Simulation summary

When CaCuO₁₂P₃Ti (space group #161) is calculated with DFT-r2SCAN, the pressure derivative of the band gap is 33.2 meV/GPa, the calculated ∂Eg/∂(ln V) is -4.39 eV, the calculated dE_g^dir/d ln V is -4.51 eV, the relative change in magnetic moment per unit volumetric strain, (dM/M)/(dV/V) is -0.30 and the bulk modulus B is 132 GPa.

When C22H24N2O6S (space group P1) is calculated with r2SCAN+rVV10, the pressure derivative of the band gap is -105 meV/GPa, the calculated ∂Eg/∂(ln V) is 1.21 eV, the calculated dE_g^dir/d ln V is 1.14 eV and the bulk modulus B is 11.5 GPa.

When C20H22N4O6 (space group P-1) is calculated with r2SCAN+rVV10, the pressure derivative of the band gap is -153 meV/GPa, the calculated ∂Eg/∂(ln V) is 1.95 eV, the calculated dE_g^dir/d ln V is 1.59 eV and the bulk modulus B is 12.7 GPa.

We ran r2SCAN+rVV10 on PRbS₄Sn (space group #11) and found that its pressure derivative of the band gap is -152 meV/GPa, its calculated ∂Eg/∂(ln V) is 2.89 eV, its calculated dE_g^dir/d ln V is 2.98 eV and its bulk modulus B is 19.0 GPa.

When C₁₆H₃₀CrO₄P₂ (space group #2) is calculated with r2SCAN+rVV10, the pressure derivative of the band gap is 5.1 meV/GPa, the calculated ∂Eg/∂(ln V) is -0.05 eV, the calculated dE_g^dir/d ln V is -0.05 eV and the bulk modulus B is 10.6 GPa.

When C₁₄H₁₁CdClN₄S (space group #2) is calculated with r2SCAN+rVV10, the pressure derivative of the band gap is 92.2 meV/GPa, the calculated ∂Eg/∂(ln V) is -1.18 eV, the calculated dE_g^dir/d ln V is -0.84 eV and the bulk modulus B is 12.7 GPa.

We ran r2SCAN+rVV10 on AgSe₄Sn₂Y (space group #10) and found that its pressure derivative of the band gap is -23.7 meV/GPa, its calculated ∂Eg/∂(ln V) is 1.46 eV and its bulk modulus B is 61.7 GPa.

When Fe2O3 (hematite, R-3c) is measured, the bulk modulus is 206.6 GPa (298 K, adiabatic). We ran r2SCAN+U on post-perovskite Fe2O3 (space group Cmcm) and found that its pressure derivative of the band gap is -14.5 meV/GPa, its calculated ∂Eg/∂(ln V) is 2.77 eV, its relative change in magnetic moment per unit volumetric strain, (dM/M)/(dV/V) is 0.14 and its bulk modulus B is 191 GPa.

We ran r2SCAN+rVV10 on B₂C₈N₈Zn (space group #164) and found that its pressure derivative of the band gap is -136 meV/GPa, its calculated ∂Eg/∂(ln V) is 2.85 eV, its calculated dE_g^dir/d ln V is 2.67 eV and its bulk modulus B is 21.0 GPa.

When Mg3HgSe4 (space group Pmn21) is calculated with r2SCAN+rVV10, the pressure derivative of the band gap is 66.0 meV/GPa, the calculated ∂Eg/∂(ln V) is -3.36 eV, the calculated dE_g^dir/d ln V is -3.36 eV and the bulk modulus B is 51.0 GPa.

When YInSe2 (space group R3m) is calculated with r2SCAN+rVV10, the pressure derivative of the band gap is -134 meV/GPa, the calculated ∂Eg/∂(ln V) is 5.52 eV, the calculated dE_g^dir/d ln V is 4.68 eV and the bulk modulus B is 41.2 GPa.

When Cu₃K₃P₂ (space group #166) is calculated with DFT-r2SCAN, the pressure derivative of the band gap is -51.2 meV/GPa, the calculated ∂Eg/∂(ln V) is 1.51 eV and the bulk modulus B is 29.4 GPa.

We ran r2SCAN+rVV10 on BaFSbSe₂ (space group #2) and found that its pressure derivative of the band gap is -124 meV/GPa, its calculated ∂Eg/∂(ln V) is 3.17 eV, its calculated dE_g^dir/d ln V is 2.16 eV and its bulk modulus B is 25.5 GPa.

When GeO3Sr (Pm-3m) is measured, the bulk modulus is 194 GPa (powder X-ray diffraction in a diamond anvil cell). When GeO₃Sr (space group #14) is calculated with DFT-r2SCAN, the pressure derivative of the band gap is 8.9 meV/GPa, the calculated ∂Eg/∂(ln V) is -0.39 eV, the calculated dE_g^dir/d ln V is -0.77 eV and the bulk modulus B is 44.1 GPa.

When GdK₃O₈P₂ (space group #11) is calculated with DFT-r2SCAN, the pressure derivative of the band gap is 45.5 meV/GPa, the calculated ∂Eg/∂(ln V) is -2.64 eV, the calculated dE_g^dir/d ln V is -2.75 eV, the relative change in magnetic moment per unit volumetric strain, (dM/M)/(dV/V) is 0.00 and the bulk modulus B is 57.9 GPa.

We ran r2SCAN+U on BaF₆Ni₂ (space group #162) and found that its pressure derivative of the band gap is 1.2 meV/GPa, its calculated ∂Eg/∂(ln V) is -0.09 eV, its calculated dE_g^dir/d ln V is -0.33 eV, its relative change in magnetic moment per unit volumetric strain, (dM/M)/(dV/V) is -0.01 and its bulk modulus B is 71.6 GPa.